zincblende boron arsenide, P = 12 GPa by r2SCAN+D4 (remark: without LO-TO splitting) → top optical phonon 757 cm-1; vs measured: BAs (zinc blende, F-43m) at ambient pressure: highest zone-centre phonon 697.7 cm⁻¹ (single crystal, Raman spectroscopy)
monoclinic RbLiSnSe₂ (space group C2/m, No. 12) by r2SCAN+rVV10 → energy of formation -1.05 eV/atom